* Sr4N2Cl5 (space group Immm): r2SCAN+rVV10 hole effective mass along a 0.95 m0, effective mass of holes in the c direction 6.3 m0, effective mass of holes in the b direction 34 m0
* AgBiSnS4 (silver bismuth tin sulfide) (space group Imma): r2SCAN+rVV10 heat of formation -0.39 eV per atom
* Ti-Ta-Fe-Pt compound TiTaFePt (space group F-43m): DFT-r2SCAN density of states within about 0.2 eV of the Fermi energy 1.065 states/eV per atom, avg. Fermi velocity v_F 2.863 10⁵ m/s, spin polarization near the Fermi level -7.17 %, Hill shear modulus 50.66 GPa, Hill-averaged Young's modulus 140.1 GPa, elastic tensor component C11 245.9 GPa
* BP0.476As0.524O4 (space group I-4), configurationally random alloy: DFT-r2SCAN average P–O nearest-neighbor distance 1.53 Å, average As–O nearest-neighbor distance 1.68 Å
* AgIn3As2Se2 (space group P-4m2): r2SCAN+rVV10 K/G 3.03, longitudinal speed of sound 3.78 km s⁻¹, shear sound velocity 1.81 km s⁻¹, mean sound velocity v_m 2.03 km s⁻¹, Debye temperature 200 K, minimum lattice contribution to the thermal conductivity 0.45 W m⁻¹ K⁻¹
* Pd2AuTe4 (space group C2/m): r2SCAN+rVV10 incompressibility 73 GPa
* Pt-Cu compound Pt2Cu3 (space group P42/m): DFT-PBEsol density of states within about 0.2 eV of the Fermi energy 0.574 states/eV per atom, Hill shear modulus 63.67 GPa, Hill-averaged Young's modulus 173.7 GPa, elastic tensor component C11 277.5 GPa, elastic tensor component C12 167.1 GPa, elastic tensor component C13 185.7 GPa
* glauberite Na2Ca(SO4)2, electron carriers: HSE06 with spin–orbit coupling maximum PF/τ at room temperature 3.1 ×10¹⁰ W/(m K² s), maximum PF/τ at 600 K 8.4 ×10¹⁰ W/(m K² s), maximum PF/τ at 900 K 15 ×10¹⁰ W/(m K² s)
* orthorhombic SrPbO3 (space group Pnma): r2SCAN+rVV10 theoretical bandgap 1.03 eV; vs measured: band gap = 1.76 eV (optical)
* BaZn2(AsO4)2 (space group P21/c), O vacancy, site 4e at 0.44 0.64 0.62: DFT-HSE06 (remark: further charges may be stable) (2+/0) thermodynamic transition level above the valence band edge 2.07 eV, (2+/0) thermodynamic transition level below the conduction band edge 3.12 eV
* Cu5P (copper phosphide) (space group C2/m): DFT-r2SCAN Cu 3d partial density of states at the Fermi level per eV per Cu atom 0.10, P 3p partial density of states at the Fermi level per eV per P atom 0.38
* CaLa (space group P-6m2): MN15-L density of states within about 0.2 eV of the Fermi energy 1.603 states/eV per atom, avg. Fermi velocity v_F 2.511 10⁵ m/s
* NdCd(110) with a ZrSi2(001) overlayer: r2SCAN+rVV10 ideal work of separation (W_sep) 2.18 J m-2, shortest interfacial contact distance 2.60 Å, ΔΦ (ZrSi2 relative to NdCd) 1.01 eV
* Ti-Nb-In compound TiNbIn (space group C2/m): DFT-r2SCAN R(450 nm) 52 %, R(550 nm) 53 %, R(633 nm) 52 %, R(650 nm) 52 %
* FeRhP6 (iron rhodium phosphide) (space group C2/m): DFT-r2SCAN iron 3d occupation number per atom 7.0, occupied Fe 3d band centre relative to E_F -1.91 eV, rhodium 4d occupation number per atom 8.2, occupied Rh 4d band centre relative to E_F -3.31 eV, phosphorus 3p occupation number per atom 3.4, occupied P 3p band centre relative to E_F -4.08 eV
* AgCd2GaS4 (silver cadmium gallium sulfide) (space group I-42m): DFT-r2SCAN formation energy relative to the convex hull 1 meV per atom, E_coh per atom 3.18 eV per atom, density 4.70 g/cm3; vs measured: AgCd2GaS4 (orthorhombic): density = 4.726 g/cm³ (from X-ray cell)